monoclinic CsRbTlF3 (P21/m) by r2SCAN => formation energy -2.48 eV/atom
hexagonal Sc6RuGe2 (P-62m) by r2SCAN => formation energy -0.70 eV/atom
RhGa3 (P42/mnm) by PBEsol => formation energy -0.43 eV/atom [experimental value: formation enthalpy -179.6 kJ/mol (powder, high-temperature direct synthesis calorimetry)]
wurtzite zinc(II) selenide by r2SCAN => formation energy -0.84 eV/atom [experimental value: ZnSe (F-43m): formation enthalpy -163 kJ/mol, or -0.8447 eV/atom (298 K)]
monoclinic ordered CuScSe0.5S0.5Te (C2) by MACE-MPA-0+D3(BJ) (machine-learned potential) => formation energy -0.93 eV/atom
rhombohedral Sc2GeAs (R-3m) by r2SCAN => formation energy -1.12 eV/atom
orthorhombic Y4PtS3 (Cmmm) by r2SCAN => formation energy -2.01 eV/atom
tetragonal HfCrAl5 (P4/mmm) by r2SCAN => formation energy -0.22 eV/atom
monoclinic Co3Cu2NiAl6 (Pm) by MACE-MPA-0 (machine-learned potential) => formation energy -0.49 eV/atom
triclinic Ca3NbO5 (P1) by r2SCAN => formation energy -3.07 eV/atom
orthorhombic RhNiAl2 (Pmma) by r2SCAN => formation energy -0.91 eV/atom
rhombohedral Mg2RhAl3 (R-3m) by r2SCAN => formation energy -0.46 eV/atom
tetragonal Ba2Pd4Sn3Sb (P-4m2) by r2SCAN => formation energy -0.77 eV/atom
monoclinic C14H10MnN6Ni (C2/m) by r2SCAN+rVV10 => formation energy 0.03 eV/atom
monoclinic Sc3Ti2TaN6 (C2/m) by r2SCAN => formation energy -1.97 eV/atom
tetragonal RuRhPt (I4mm) by r2SCAN => formation energy -0.03 eV/atom
monoclinic Ag2IrO5 (C2/c) by r2SCAN => formation energy -0.38 eV/atom
tetragonal Mg2Ru5SiB2 (P4/mbm) by r2SCAN => formation energy -0.35 eV/atom
rhombohedral Ag2ZrCl6 (R-3) by r2SCAN (remark: doubtful: it includes the strain energy of another functional's geometry) => formation energy -1.46 eV/atom
rhombohedral ordered CdS0.25Se0.25Te0.5 (R3m) by AM05 (remark: doubtful: it includes the strain energy of another functional's geometry) => formation energy -0.46 eV/atom
monoclinic CaSF (C2/m) by SevenNet-0 (machine-learned potential) => formation energy -2.51 eV/atom
tetragonal Ti2NiIr2AgAl2 (P-4m2) by r2SCAN => formation energy -0.69 eV/atom
Zr2Mo3O10 (P-1) by r2SCAN => formation energy -2.71 eV/atom
tetragonal Sr8Pd23AuO32 (I-4m2) by r2SCAN => formation energy -1.29 eV/atom
V6NiPt (Pm-3) by r2SCAN => formation energy -0.32 eV/atom
orthorhombic TiRu4Si3 (Pmmm) by MACE-MPA-0 (machine-learned potential) => formation energy -0.73 eV/atom
TaMnRuGa (F-43m) by r2SCAN => formation energy -0.33 eV/atom
Ir3Co13 (Cmm2) by r2SCAN (remark: doubtful: it includes the strain energy of another functional's geometry) => formation energy 0.03 eV/atom
MnVCo6In4 (C2/m) by GAM (remark: doubtful) => formation energy 0.07 eV/atom
hexagonal Hf3Zr3FeAl2 (P-62m) by r2SCAN => formation energy -0.24 eV/atom
Hf5Mn4Co (P4/mmm) by r2SCAN => formation energy -0.09 eV/atom
Y3Mg3Cu2Au (P-62m) by r2SCAN => formation energy -0.37 eV/atom